First-principles data

Formula  Symmetry  Case  Method  Remark  Calculated band gap Eg [eV]  experiment
TiRhZn2  F-43m  -  r²SCAN  -  0.00  -
In2SbAs  I-42d  -  r2SCAN+rVV10  -  0.06  InAs0.50Sb0.50 (alloy, zinc blende, F-43m): band gap 0.11 eV (film, 5 K, magneto-infrared transmission)
copper aluminum ditelluride (CuAlTe2)  P-4m2  -  HSE  -  1.66  CuAlTe2 (I-42d): band gap 2.06 eV
FeLa4OS6  P63mc  -  HSE  -  2.63  -
chalcopyrite CdGeAs2  I-42d  at 0.5 GPa  GW (G0W0 from HSE06)  -  0.68  CdGeAs2 (I-42d) at ambient pressure: band gap 0.53 eV
Zn2SrP4  I4/mmm  -  HSE  -  0.00  -
Nb2BiKO6  P4mm  -  TPSS  -  0.00  -
Ni3Ba  R-3m  -  HSE  -  0.00  -
C11H16O2  P21  -  HSE  -  5.36  -
Sr2NpO6H  P1  -  HSE  -  3.09  -
In2Ni6N  Fm-3m  -  vdW-DF3-opt1  -  0.00  -
NH4MnF3  Pnma  -  r2SCAN+U  -  4.23  -
NaRb2As  P63/mmc  (11-20) slab, film thickness 10.8 Å  DFT-LDA  doubtful: the gap is so narrow that the bands may be crossed or inverted  0.12  -
C6H12  P21/c  at 2 GPa  DD-RSH-CAM  -  10.61  -
GaMgF5  C2221  -  HSE  -  8.34  -
Ag3AsF6Br2  C2/m  -  HSE  -  2.96  -
SnPdLi4O6  C2  -  r²SCAN  -  2.30  -
Sc4Au3Ge  R-3m  -  GGA-PBEsol  -  0.00  -
24R-SiC  R3m  -  r²SCAN  -  2.09  band gap 2.73 eV (24R, indirect, exciton energy gap (exciton binding energy not added), low temperature, optical absorption and luminescence)
BaInGaO4  I-4  -  r2SCANh  -  3.70  -
In3GaS4  Cm  +2% biaxial strain in the (100) plane, other dimensions held  HSE06+D3(BJ)  -  1.40  -
TlInPaBr6  P-31c  -  HSE  -  3.31  -
zinc metastannate (ZnSnO3)  Pnma  -  HSE  -  3.09  ZnSnO3 (phase not stated): band gap 3.5 eV (1e+20 carriers per cm³)
ZnAuY2  Fm-3m  (110) slab, film thickness 7.5 Å  r²SCAN  -  0.00  -